DFT results

Experimentally, undoped SiO2 (phase not stated) has a band gap of 9.0 eV (indirect). When Zn substituting for Si (site 1 of 2) in coesite (SiO2) in C2/c (1 in 8) is calculated with HSE06 hybrid DFT, the theoretical widest gap near the Fermi level is 5.160 eV, the theoretical gap between filled and empty levels is 0.801 eV, the net spin moment of the cell is 2 μB and the largest spin moment on one atom is 0.595 μB.
We ran r2SCAN meta-GGA on a neutral O interstitial in Ga5AlSb6 in Pmm2 (24-atom cell) and found that its theoretical widest gap near the Fermi level is 0.548 eV and its theoretical gap between filled and empty levels is 0.548 eV.
We ran SCAN+rVV10 on a neutral bismuth vacancy (V_Bi) in NaLi₂LaBi₂ in #12 (24-atom simulation cell) and found that its theoretical widest gap near the Fermi level is 0.221 eV and its theoretical gap between filled and empty levels is 0.000 eV.
As measured, undoped InAs (zinc blende, F-43m) has a band gap of 0.36 eV. When a tungsten-on-indium substitution (W_In) in InAs (indium arsenide) (substitution level 1/16) is calculated with r2SCAN meta-GGA (remark: doubtful), the theoretical widest gap near the Fermi level is 0.387 eV.
When a sulfur-on-chlorine substitution (S_Cl) (site 1 of 2) in Rb₂VF₂Cl₄ in #12 (substitution level 1/16) is calculated with HSEsol, the theoretical widest gap near the Fermi level is 2.483 eV, the theoretical gap between filled and empty levels is 2.483 eV, the net spin moment of the cell is 3 μB and the largest spin moment on one atom is 0.817 μB.
Experimentally, undoped CuSiO3 (dehydrated dioptase, R-3) has a band gap of 3.52 eV (powder, 300 K, UV-VIS reflectance). When a scandium-on-copper substitution (Sc_Cu) in CuSiO₃ (copper metasilicate) in #51 (8.33% Sc-doped) is calculated with HSE06+D3(BJ) (remark: not the ground state), the theoretical widest gap near the Fermi level is 3.075 eV, the theoretical gap between filled and empty levels is 0.097 eV, the net spin moment of the cell is 10 μB and the largest spin moment on one atom is 0.775 μB.
We ran revPBE0 on a ruthenium-on-lutetium substitution (Ru_Lu) in M-type lutetium tantalate in #15 (substitution level 1/4) and found that its theoretical widest gap near the Fermi level is 3.305 eV, its theoretical gap between filled and empty levels is 3.305 eV, its net spin moment of the cell is 1 μB and its largest spin moment on one atom is 0.753 μB.